DFT results

## K2AgBr7 (I4/mmm, tetragonal)
WC results
remark: doubtful: it includes the strain energy of another functional's geometry
formation enthalpy: -0.88 eV per atom

## NbV3O10 (Pm, monoclinic)
HSE results
formation enthalpy: -2.43 eV per atom

## ordered AlP0.875As0.125 (R3m, rhombohedral)
rVV10 results
remark: doubtful: it includes the strain energy of another functional's geometry
formation enthalpy: -0.65 eV per atom

## Cs5LaBi4Te10 (Cmcm)
r²SCAN+rVV10 results
formation enthalpy: -0.94 eV per atom

## ordered ZnSe0.75S0.25 (P-43m, cubic)
r²SCAN results
formation enthalpy: -0.88 eV per atom

## ZrTiNi2Cu2Al2 (P-4m2)
r²SCAN results
formation enthalpy: -0.50 eV per atom

## ScBeB4 (Pbam, orthorhombic)
r²SCAN results
formation enthalpy: -0.53 eV per atom

## Sc(SO4)(OH) (C2/c)
r²SCAN results
formation enthalpy: -2.20 eV per atom

## InAsSe3 (R-3m, rhombohedral)
r²SCAN+rVV10 results
formation enthalpy: -0.37 eV per atom

## Ti32N33 (P-43m), no spin
r²SCAN results
formation enthalpy: -1.84 eV per atom

## Mg3Ni4Ga2 (C2/m, monoclinic)
r²SCAN results
formation enthalpy: -0.23 eV per atom

## AuAgBr6 (R-3, rhombohedral)
HSE results
formation enthalpy: -0.09 eV per atom

## Mg2CuGa (P2_1/m, monoclinic)
r²SCAN results
formation enthalpy: -0.15 eV per atom

## MgB4 (Pnma, orthorhombic)
BLYP results
formation enthalpy: -0.18 eV per atom
measured: formation enthalpy = -71.93 kJ/mol, or -0.1491 eV/atom (calorimetry)

## CaLa4Zn5 (P4/mmm, tetragonal)
r²SCAN+rVV10 results
formation enthalpy: -0.30 eV per atom

## ordered Nb2WSi1.5Ge0.5 (Amm2, orthorhombic)
r²SCAN results
formation enthalpy: -0.46 eV per atom

## ordered Ba2Sb0.5P0.5 (C2/c, monoclinic)
r²SCAN+rVV10 results
formation enthalpy: -1.05 eV per atom

## CaLa3Al8 (P3m1)
GGA-PBEsol results
formation enthalpy: -0.44 eV per atom

## Cu2HgSiTe3S (Cm, monoclinic)
r²SCAN+rVV10 results
formation enthalpy: -0.20 eV per atom

## Y2Cu3Al5 (Ibam)
r²SCAN results
formation enthalpy: -0.48 eV per atom

## Hf2Al (I4/mcm)
GGA-PBEsol results
formation enthalpy: -0.25 eV per atom

## Y8CAs3Se3 (R-3m, rhombohedral)
r²SCAN+rVV10 results
formation enthalpy: -1.64 eV per atom

## Re4S5Se2Te (P3m1)
DFT-LDA results
remark: doubtful: it includes the strain energy of another functional's geometry
formation enthalpy: -0.28 eV per atom

## Pd2Ag3 (R-3m)
AM05 results
remark: doubtful: it includes the strain energy of another functional's geometry
formation enthalpy: -0.04 eV per atom